Crystal  Symmetry  System  Functional  Remark  Result  measured
Fr2ThF6  Immm, no. 71  -  r2SCAN  -  electron density of states mass 0.46 m_e; effective density of conduction states at 300 K 7.8e+18 per cm³; distance to the next conduction band 0.81 eV; hole mass 6.5 m_e; hole density of states mass 11 m_e; effective density of valence states at 300 K 9.3e+20 per cm³  -
CuFeI2Br2  P1, no. 1  -  r2SCAN+U+rVV10  -  distance to the next valence band of its spin 0.01 eV  -
Ca2BN2I  R-3m, no. 166  -  PBEsol  -  volume 19.6 Å³ per atom  -
AgCuS  Cmcm  -  r2SCAN+SOC  The undoped crystal's own electrons and holes change the coefficient by 10 μV/K or more up to 10¹⁹ per cm³ at 600 K and up to 10²⁰ at 900 K, and the second set's often at heavier doping and lower temperature too. Those values, of which some even have their sign reversed, hang on the gap, and on giving electrons and holes the same relaxation time. r2SCAN usually makes a gap too narrow. HSE06 gives these bands a gap of 1.04 eV  undoped conductivity over relaxation time (300 K) 0.00086 ×10¹⁸ per Ω m s; undoped conductivity over relaxation time (600 K) 0.14 ×10¹⁸ per Ω m s; undoped conductivity over relaxation time (900 K) 1.0 ×10¹⁸ per Ω m s  -
K (110)/Al-terminated LiAlO2 (101) (γ-LiAlO2 structure) stack  -  -  r2SCAN+rVV10 with HSE06 band edges  -  electron barrier 1.59 eV  -
FrInTe  Cmcm, no. 63  -  r2SCAN+rVV10  -  states at the Fermi level per eV per atom of its element (In 5s) 0.047; states at the Fermi level per eV per atom of its element (In 5p) 0.034; states at the Fermi level per eV per atom of its element (Te 5s) 0.001; states at the Fermi level per eV per atom of its element (Te 5p) 0.025  -
Pr3WO6(BO3)  P63, no. 173  -  r2SCAN  signs depend on the cell's orientation  piezoelectric strain coefficient (d14) -2.9 pC/N; piezoelectric strain coefficient (d15) 8.3 pC/N; piezoelectric strain coefficient (d31) 1.0 pC/N; piezoelectric strain coefficient (d33) 2.6 pC/N  -
TiNbMo6  Amm2  -  r2SCAN  -  volume 15.9 Å³ per atom  -
LiYSiO4  P21/c  (001) surface, ending in O over O and Li  r2SCAN  -  surface energy 1.30 J/m²  -
brannerite UTi2O6  -  (110) surface plane, d_slab = 3.4 Å  HSE06  -  surface electron affinity 3.26 eV  -
ScZrRhCu  F-43m, no. 216  -  HSE06  -  bulk modulus 135 GPa  -
ZrSiTe  -  ultrathin sheet, ε = +3% along the shortest lattice translation, zero transverse strain  r2SCAN  -  work function 4.90 eV  -
AgAlSeS  I212121  (110) surface, ending in Se over AgAl, from the bulk band edges  r2SCAN  -  surface ionization energy 6.16 eV  -
Sr6P2ON  C2/m  -  r2SCAN+rVV10  -  mean Bader basin volume (Sr) 20.3 Å³; mean Bader basin volume (P) 45.1 Å³; mean Bader basin volume (O) 16.5 Å³; mean Bader basin volume (N) 19.1 Å³  -
C4H6N6O3  C2/c, no. 15  (001) in-plane biaxial strain of -1.2%  HSE06+D3  -  lattice constant a 12.60 Å; lattice constant b 8.628 Å; lattice constant c 7.166 Å; density 1.696 g/cm³; mean distance to the nearest neighbour 1.144 Å; shortest distance from O to its first shell of neighbours 0.993 Å  C4H6N6O3 (C2/c): a = 12.844, b = 8.919, c = 6.988 Å (100 K, X-ray diffraction, on the paper's own axes)
Hg2CdS3  Cc, no. 9  holes  r2SCAN+SOC  The undoped crystal's own electrons and holes change the coefficient by 10 μV/K or more up to 10¹⁹ per cm³ at 600 K and up to 10¹⁹ at 900 K, and the second set's often at heavier doping and lower temperature too. Those values, of which some even have their sign reversed, hang on the gap, and on giving electrons and holes the same relaxation time. r2SCAN usually makes a gap too narrow. HSE06 gives these bands a gap of 0.94 eV  highest power factor over relaxation time (300 K) 14 ×10¹⁰ W/(m K² s); highest power factor over relaxation time (600 K) 38 ×10¹⁰ W/(m K² s); highest power factor over relaxation time (900 K) 61 ×10¹⁰ W/(m K² s)  -
MgRu6P4  P-6m2, no. 187  -  r2SCAN  -  elastic constant (C11) 392 GPa; elastic constant (C12) 168 GPa; elastic constant (C13) 197 GPa; elastic constant (C33) 314 GPa; elastic constant (C44) 110 GPa  -
Ca3RuFe2O9  P4/mmm  on the lattice of Sr3RuFe2O9  HSE06  -  calculated band gap 0.00 eV  -
La3ZnGaSe7  P63, no. 173  point defect Li_Zn  DD-RSH-CAM  -  transition level above valence band (0/-1) 0.03 eV; transition level below conduction band (0/-1) 2.66 eV  -
CaIn2As2  R-3m, no. 166  -  HSE06+SOC  -  undoped conductivity over relaxation time (600 K) 0.028 ×10¹⁸ per Ω m s; undoped conductivity over relaxation time (900 K) 0.23 ×10¹⁸ per Ω m s  -
Y4RhIr  C2/c, no. 15  -  r2SCAN  -  net spin moment (with spin-orbit coupling) 0.59 μB per formula unit  -
amorphous Sb34Ga19Te47  -  -  r2SCAN with HSE06's shift  a learned potential made the glass  refractive index at 1550 nm 4.705  -
Y3PS2  C2/c, no. 15  -  PBEsol  -  volume 20.9 Å³ per atom  -
La2MoO6  I41/acd, no. 142  (101) surface plane, O-terminated, with half a plane of O, La and Mo beneath  r2SCAN  -  calculated gap at face 2.83 eV  -
BaMg3La2  P4/mmm, no. 123  -  r2SCAN+D3(BJ)-ATM+SOC  -  volume 34.0 Å³ per atom  -
K3ZnH5  I4/mcm, no. 140  -  derived from HSE06, and from the study of self-trapping (r2SCAN, with the carrier's self-interaction removed), with any spin-orbit correction  -  calculated band gap, with any spin-orbit shift, less the depth of the self-trapped hole's level 3.38 eV  -
orthorhombic Al2Mo3O12  -  point defect Mo_Al  r2SCAN with HSE06 band edges  -  emission width at 300 K (hole capture at charge 0) 0.56 eV  -
Ni6OF11  Pm  -  r2SCAN+U  -  calculated band gap 1.02 eV  -
Fe2SnSi  Immm, no. 71  -  r2SCAN  -  density of states within about 0.4 eV of the Fermi level 0.660 states/eV per atom; highest zone-centre vibration of the computed cell 295.6 cm⁻¹  -
MgB2GeO6  R-3, no. 148  (11-20) biaxial strain, ε∥ = +4.5%, ε⊥ = 0  LDA  -  calculated band gap 3.95 eV  -
SrMgSi3  I-4m2  on the lattice of SrMgAl3  BEEF-vdW  -  density of states within about 0.2 eV of the Fermi level 0.285 states/eV per atom  -
TbNi2B2  C2/c, no. 15  -  r2SCAN  -  mean Bader basin volume (Tb) 15.6 Å³; mean Bader basin volume (Ni) 12.8 Å³; mean Bader basin volume (B) 9.5 Å³  -